DFT results

Q: What does r²SCAN give for Mg2Cr3MoO8 in R-3m?
A: The net magnetic moment μ is 0.43 μB per atom.

Q: What does PBE give for Ruddlesden-Popper Ba₂ZrS₄?
A: The density is 4.16 g/cm^3, the formation energy ΔEcp relative to the most competing phases is 1 meV/atom and the cohesion energy is 5.11 eV per atom.

Task: estimate the HSE06@PBE result for a two-dimensional (2D) nanosheet of arsenic triselenide (As₂Se₃) in C2/m (1 monolayer).
Answer: theoretical Eg 1.30 eV
In the lab, bulk As2Se3 (amorphous) shows an optical gap of 1.73 eV (300 K, bulk glass).

Task: estimate the PBEsol result for TaNi₂Ga in Fm3̄m.
Answer: cell volume per atom 12.9 Å³/atom
As measured, TaNi2Ga (Fm-3m) has a volume of 13.05 Å³/atom (diffraction).

Q: What does HSE06 give for InF in Pbcm?
A: The theoretical min. direct gap is 1.65 eV.

Task: estimate the an optimally tuned hybrid (PBE-based) result for KCl₂F in P6̄m2.
Answer: theoretical optimally tuned hybrid-functional separation between the lowest direct gap and the fundamental gap 0.00 eV, optimally tuned short-range exact-exchange fraction 58.8 % and Wannier function spread (tuning orbital) 2.37 Å²

Q: What does PBE give for Li4Nb3Mn3Te2O16 in Cm (remark: not the ground state)?
A: The theoretical largest energy gap near the Fermi level is 0.543 eV and the theoretical energy separation between the highest filled and lowest empty states is 0.543 eV.

Task: estimate the PBEsol result for hafnium trialuminide (HfAl₃) in Pm3̄m (keeping the HfIr₃ lattice).
Answer: theoretical Eg 0.00 eV
When unstrained HfAl3 (I4/mmm) is measured, the band gap is 0 eV (metallic, no gap).

Task: estimate the PBEsol+D3(BJ) result for ordered BeSe₀.₅S₀.₅ in P4̄m2 (remark: doubtful: it includes the strain energy of another functional's geometry).
Answer: mixing energy relative to BeSe and BeS in the F4̄3m structure 12.15 meV/atom

Task: estimate the LDA result for Au₂As₂P in C2/m (remark: doubtful: it includes the strain energy of another functional's geometry).
Answer: formation energy 0.06 eV per atom

Q: What does LDA give for RbYS₂ in R3̄m?
A: The minimum optical phonon frequency ω_min at the Γ point (imaginary modes negative) is 83.73 cm⁻¹.

Task: estimate the r²SCAN result for Li₃Cu in Pm3̄m.
Answer: ρ(300 K) 14.8 uOhm cm

Task: estimate the r²SCAN result for NbAu₃ in Cmcm.
Answer: density 16.30 g/cm^3, formation energy ΔEcp relative to the most competing phases 40 meV/atom, cohesion energy 4.26 eV per atom and density of states at the Fermi level 0.47 per eV per atom

Task: estimate the HSE06+D3 result for ZrSb₂Se₅ in C2/m.
Answer: formation energy -0.68 eV per atom

Task: estimate the PBE result for ordered Ge₀.₅Si₀.₅O₂ in I4₁md.
Answer: theoretical Eg 2.68 eV

Q: What does PBE+D3(BJ) give for BiSbTe₃ in R3̄m?
A: The formation energy is -0.18 eV per atom.

Q: What does HSE06 with spin-orbit coupling give for Cs₄Sb₂I₃Cl₉ in P4mm?
A: The theoretical Eg is 0.64 eV.

Task: estimate the HSE06 result for MnBO₃ in C2/c.
Answer: cell volume per atom 9.1 Å³/atom

Q: What does PBE give for Gd4Ni3 in I-43d?
A: The maximum on-site magnetic moment is 6.93 μB, the saturation magnetization is 0.00 T, the unsigned degree of spin polarisation at EF is 0.0 % and the lowest energy among non-FM spin configurations, referenced to FM is -16 meV per magnetic atom.

Task: estimate the r²SCAN result for HfV₂N₃ in P3̄m1.
Answer: formation energy -1.33 eV per atom

Task: estimate the r²SCAN result for Ba₃RhSe₅ in P6₃/mcm.
Answer: cell volume per atom 28.2 Å³/atom

Q: What does r2SCAN+rVV10 give for antimony oxychloride (SbOCl) in P4/nmm?
A: The exfoliation energy is 22.3 meV/Å^2.

Task: estimate the SevenNet-l3i5 (machine-learned potential) result for a Si(Ni)⁰ center in FeNiSi₄ in R3̄m (24-atom supercell, elemental reference states).
Answer: formation energy 2.20 eV

Task: estimate the PBEsol result for sodium indate (NaInO₂) in R3̄m ((0001)-plane biaxial strain: +1.2%).
Answer: elastic stiffness coefficient c33 136.4 GPa, elastic stiffness coefficient c44 43.27 GPa, ΔE vs. the undeformed cell 2.708 meV/atom, ⟨σ∥⟩ (tension positive) 3.131 GPa, Poisson's ratio (Hill) 0.247 and polycrystalline longitudinal sound velocity 5.471 km/s

Q: What does HSE06 with spin-orbit coupling give for HgMo₃Se₆ in P6̄m2?
A: The theoretical Eg is 0.68 eV.

Task: estimate the LDA result for CsYTe2 in R-3m.
Answer: minimum optical phonon frequency ω_min at the Γ point (imaginary modes negative) 57.84 cm⁻¹, ε∞ (isotropic average) 7.234 and orientationally averaged refractive index in the long-wavelength limit 2.690

Task: estimate the PET-OMAD-S+D3(BJ) (machine-learned potential) result for a sheet of WMoS2Te2 in Cm (2 layers).
Answer: cleavage energy Ecl 0.87 J m-2

Q: What does r²SCAN give for CaAg₂GeS₄ in Pmn2₁?
A: The density is 3.94 g/cm^3, the formation energy ΔEcp relative to the most competing phases is 43 meV/atom and the cohesion energy is 3.75 eV per atom.

Task: estimate the PBE result for MnSiB in Pmn2₁.
Answer: bulk modulus 200 GPa

Task: estimate the HSE06 result for MgZn₂O₃ in Cmc2₁.
Answer: theoretical Eg 3.41 eV
In the lab, MgZn2O3 (alloy, P63mc) shows a band gap of 3.99 eV (film, optical transmission).

Q: What does r²SCAN give for YHg in Pm3̄m?
A: The bulk modulus is 73 GPa.

Task: estimate the MEAM (force field) result for rock salt titanium carbide in Fm3̄m (uniaxially strained by -1% along [111]).
Answer: ΔE vs. the undeformed cell 1.120 meV/atom and uniaxial normal stress (compression negative) -3.321 GPa